Q: What does DFT (r2SCAN) give for Tl3TaS4 (space group I-43m)?
A: The atomic volume is 29.1 Å3/atom.
In experiments on it, the volume is 28.20 Å³/atom (diffraction).

Q: What does DFT (r2SCAN) give for orthorhombic InGa3P3As (space group Amm2) (+1% uniaxial strain along [001])?
A: The atomic volume is 22.3 Å3/atom.

Task: estimate the DFT-PBEsol result for orthorhombic Hf5Mo (space group Cmmm).
Answer: atomic volume 20.4 Å3/atom

Task: estimate the PET-OMAD-S (machine-learned potential) result for orthorhombic MoPd (space group Pmma).
Answer: atomic volume 14.7 Å3/atom

Task: estimate the rVV10 result for C16H11ITe (space group P1).
Answer: atomic volume 12.0 Å3/atom

Q: What does r2SCAN+U give for triclinic In2V2O7 (space group P-1)?
A: The atomic volume is 13.3 Å3/atom.

Q: What does SevenNet-l3i5 (machine-learned potential) give for monoclinic La4Pt2Pd2As3P (space group C2)?
A: The atomic volume is 22.4 Å3/atom.

Q: What does DFT (r2SCAN) give for orthorhombic NbMnCoPt (space group Pmmm)?
A: The atomic volume is 14.0 Å3/atom.

Task: estimate the DFT-PBEsol result for cubic NbPt3 (space group Pm-3m) (+1.5% uniaxial strain along [001]).
Answer: atomic volume 15.5 Å3/atom
In experiments on unstrained NbPt3 (P21/m), the volume is 15.35 Å³/atom (diffraction).

Task: estimate the rev-vdW-DF2 result for AlB2-type BaGa2.
Answer: atomic volume 29.3 Å3/atom

Task: estimate the r2SCAN+U result for orthorhombic FrCoTiOF5 (space group Imma).
Answer: atomic volume 15.8 Å3/atom

Q: What does DFT (r2SCAN) give for orthorhombic ErMn2 (space group Cmcm)?
A: The atomic volume is 19.4 Å3/atom.
As measured, ErMn2 (P63/mmc) has a volume of 17.35 Å³/atom (diffraction).

Task: estimate the DFT (r2SCAN) result for trigonal ScPd3Ga2 (space group P-3m1).
Answer: atomic volume 15.5 Å3/atom

Task: estimate the DFT (r2SCAN) result for tetragonal MgRh2Ge2 (space group I4/mmm).
Answer: atomic volume 16.9 Å3/atom

Task: estimate the r2SCAN+U result for tetragonal RaLaFeO4 (space group I4mm).
Answer: atomic volume 15.5 Å3/atom

Task: estimate the rVV10 result for hexagonal TaAl2 (space group P6_222) (at 10 GPa).
Answer: atomic volume 15.9 Å3/atom

Q: What does DFT (r2SCAN) give for cubic ScCoBi (space group F-43m)?
A: The atomic volume is 20.3 Å3/atom.

Q: What does DFT (r2SCAN) give for MnTiO4 (space group Pmn21)?
A: The atomic volume is 9.8 Å3/atom.

Task: estimate the DFT-PBEsol result for Ru2PtAl3 (space group P4/mmm).
Answer: atomic volume 13.5 Å3/atom

Task: estimate the DFT (r2SCAN) result for La5In3 (space group I4/mcm).
Answer: atomic volume 33.2 Å3/atom

Q: What does DFT (r2SCAN) give for hexagonal Y2Ru3Ir (space group P6_3/mmc)?
A: The atomic volume is 17.6 Å3/atom.

Q: What does r2SCAN+rVV10 give for Cs2CaTe2 (space group Ibam)?
A: The atomic volume is 49.1 Å3/atom.

Task: estimate the DFT (r2SCAN) result for trigonal YSn2N3 (space group P-3m1).
Answer: atomic volume 14.4 Å3/atom

Q: What does DFT-PBEsol give for cubic Ba2SrRhSe6 (space group Fm-3m)?
A: The atomic volume is 28.6 Å3/atom.

Task: estimate the DFT-PBEsol result for orthorhombic Nb3Mo2Ru (space group Cmmm) (+1.5% biaxial strain in the (001) plane).
Answer: atomic volume 16.3 Å3/atom

Q: What does r2SCAN+rVV10 give for trigonal Cs2LaTa6O3Br15 (space group P-31c)?
A: The atomic volume is 26.0 Å3/atom.

Task: estimate the DFT (r2SCAN) result for orthorhombic Ti5Si2Sb2 (space group Cmce).
Answer: atomic volume 17.5 Å3/atom

Q: What does PET-OMat-S (machine-learned potential) give for orthorhombic Li2MgBrCl3 (space group Amm2)?
A: The atomic volume is 21.0 Å3/atom.

Q: What does optB88-vdW give for rhombohedral ScSnSbTe4 (space group R3m)?
A: The atomic volume is 32.9 Å3/atom.

Task: estimate the AM05 result for rhombohedral BaCuGe2 (space group R-3m).
Answer: atomic volume 22.4 Å3/atom

Task: estimate the DFT (r2SCAN) result for tetragonal Al2BAs3 (space group I-4m2) (at 4 GPa).
Answer: atomic volume 18.9 Å3/atom

Task: estimate the DFT (r2SCAN) result for RbMgSbI6 (space group P312).
Answer: atomic volume 46.3 Å3/atom